1. Rb<sub>4</sub>SiO<sub>4</sub> (P-1): DFT-r2SCAN average electron effective mass 0.46 m0
2. YAgS<sub>2</sub> (I4<sub>1</sub>md): DFT-r2SCAN formation energy relative to the convex hull 21 meV/atom, cohesive energy per atom 4.77 eV atom⁻¹, crystal density 4.93 g/cc
3. Sc<sub>4</sub>CS<sub>3</sub> (Cmmm): DFT-HSE06 calculated energy band gap 0.00 eV
4. chalcopyrite AgInS2 (I-42d): r2SCAN+rVV10 mean atomic volume 24.2 Å³/atom; vs experiment: volume 24.16 Å³/atom (diffraction)
5. Co2PtNiCu4 (P3m1): optB88-vdW density of electronic states g(E) within roughly 0.2 eV on either side of the Fermi level 0.899 states/eV per atom, spin polarization P close to the Fermi level -51.43 %, maximum site-projected spin moment 1.609 μ_B
6. TaRhNi4 (F-43m), -1% biaxial strain in the (111) plane: PET-OMat-S (machine-learned potential) strain energy 3.275 meV/atom, mean in-plane stress (negative in compression) -4.383 GPa
7. K<sub>4</sub>Ru<sub>2</sub>OBr<sub>10</sub> (I4/mmm): r2SCAN+rVV10 principal EFG component V<sub>zz</sub> at the Ru site 7.69 ×10²¹ V/m², electric field gradient asymmetry η at the ruthenium nucleus 0.00, absolute value of the nuclear quadrupole coupling constant of ruthenium 85.5 MHz, maximum ruthenium nuclear quadrupole resonance (NQR) frequency 25.6 MHz, principal EFG component V<sub>zz</sub> at the O site -1.54 ×10²¹ V/m², electric field gradient asymmetry η at the oxygen nucleus 0.00
8. BiF<sub>3</sub> (P-3c1): DFT-r2SCAN Bi 6s orbital occupancy per atom 1.9, VBM-referenced center of mass of the occupied Bi 6s partial DOS -6.78 eV, Bi 6p orbital occupancy per atom 0.9, VBM-referenced center of mass of the occupied Bi 6p partial DOS -3.64 eV, F 2p orbital occupancy per atom 5.6, VBM-referenced center of mass of the occupied F 2p partial DOS -2.19 eV
9. C<sub>8</sub>H<sub>7</sub>Cl<sub>2</sub>N<sub>3</sub>S (P-1): r2SCAN+rVV10 shifted to the HSE06 gap index of refraction at 589 nm along a principal axis tilted 31° from a 1.57, index of refraction at 589 nm along a principal axis tilted 21° from b 1.99, refractive index at 589 nm at 36° to the c axis 2.58
10. SrLa<sub>4</sub>ON<sub>4</sub> (I4/m): DFT-r2SCAN La 5d orbital occupancy per atom 1.5, VBM-referenced center of mass of the occupied La 5d partial DOS -1.73 eV, La 4f orbital occupancy per atom 0.2, VBM-referenced center of mass of the occupied La 4f partial DOS -1.10 eV, O 2p orbital occupancy per atom 5.0, VBM-referenced center of mass of the occupied O 2p partial DOS -2.98 eV
11. Fe3Si2 (R-3m), -2.25% biaxial strain in the (0001) plane: PET-OMat-S (machine-learned potential) strain energy 18.53 meV/atom, mean in-plane stress (negative in compression) -11.10 GPa
12. Ag<sub>2</sub>NiO<sub>2</sub> (R-3m): r2SCAN+U √⟨u²⟩ per Cartesian component for Ag at 298 K 0.095 angstrom, √⟨u²⟩ per Cartesian component for Ni at 298 K 0.072 angstrom, √⟨u²⟩ per Cartesian component for O at 298 K 0.107 angstrom